Computed values

DFT-HSE06 run on TmAgSn (P63mc) finished: intrinsic electrical conductivity in the a direction divided by the relaxation time at 300 K = 120 ×10¹⁸ per Ω m s, intrinsic electrical conductivity in the a direction divided by the relaxation time at 600 K = 120 ×10¹⁸ per Ω m s, intrinsic electrical conductivity in the a direction divided by the relaxation time at 900 K = 120 ×10¹⁸ per Ω m s, c-axis electrical conductivity per relaxation time σ/τ of the undoped material at 300 K = 47 ×10¹⁸ per Ω m s, c-axis electrical conductivity per relaxation time σ/τ of the undoped material at 600 K = 47 ×10¹⁸ per Ω m s, c-axis electrical conductivity per relaxation time σ/τ of the undoped material at 900 K = 49 ×10¹⁸ per Ω m s
r²SCAN+SOC run on CdGe₂P₄Zn (No. 82) finished: undoped electrical conductivity over relaxation time at 900 K = 0.0022 ×10¹⁸ per Ω m s
HSEsol run on CsS₅SiTa (No. 2) finished: ΔEf = -1.12 eV per atom
DFT-r2SCAN run on amorphous HfAl2O5, Co on Al's site, mean over sites (remark: the same calculation in HSE06 failed its lab check; a learned potential made the glass) finished: (+/0) donor level above the valence band = 0.39 eV, (0/−) acceptor level above the valence band = 1.99 eV, (−/2−) double acceptor level above the valence band = 4.15 eV
r²SCAN+rVV10 run on RbNa3Pa4S12 (Im-3) finished: quadrupole asymmetry parameter for protactinium = 0.00, electric field gradient Vzz at S = 0.44 ×10²¹ V/m², quadrupole asymmetry parameter for sulfur = 0.41, magnitude of e²qQ/h at the S site = 0.732 MHz, highest-frequency S NQR line = 0.376 MHz
DFT-r2SCAN run on Cu₉In₂La₃ (No. 71) finished: interband ε2 at 3 eV = 9.9, interband ε2 at 5 eV = 6.1
r²SCAN+rVV10 run on At₃PZn₃ (No. 6) finished: volume per atom = 31.0 Å^3/atom
DFT-r2SCAN run on Co₇₉Si₅B₁₆ metallic glass (at.%) (remark: a learned potential made the glass) finished: specific mass = 8.24 g cm⁻³
DFT-r2SCAN run on Mn₂O₃Pr₂Se₂ (No. 139) finished: B0 = 85 GPa
r²SCAN+rVV10 run on a-Ge₈Sb₂₂S₇₀ (at.%) (remark: a learned potential made the glass; this method failed its lab check; its conductivities tend to be low) finished: Allen-Feldman thermal conductivity at 300 K = 0.173 W/m·K, heat diffusivity at 300 K = 0.127 mm²/s
DFT-r2SCAN run on TaCo3B2 (P6/mmm) finished: mean Ta Bader volume = 13.0 Å³, mean Co Bader volume = 10.0 Å³, mean B Bader volume = 7.4 Å³
DFT-r2SCAN run on B₃K₂O₈Sb (No. 14) finished: per-axis rms displacement of K atoms from equilibrium at 0 K = 0.060 Å, per-axis rms displacement of Sb atoms from equilibrium at 0 K = 0.030 Å, per-axis rms displacement of B atoms from equilibrium at 0 K = 0.052 Å, per-axis rms displacement of O atoms from equilibrium at 0 K = 0.058 Å
DD-PBE0 run on AlAs₇Ga₆ (No. 146) finished: calculated largest Eg near the Fermi energy = 1.288 eV, calculated gap between the highest occupied and lowest unoccupied levels = 1.288 eV
DFT-r2SCAN run on CrIrPt₂ (No. 123) finished: ΔEf = -0.24 eV per atom
vdW-DF-C09 run on Ca₂ClInO₃ (No. 129) finished: volume per atom = 16.0 Å^3/atom
SCAN run on rock-salt ScN (Fm-3m) finished: volume per atom = 11.3 Å^3/atom [expt.: volume 10.94 Å³/atom (diffraction)]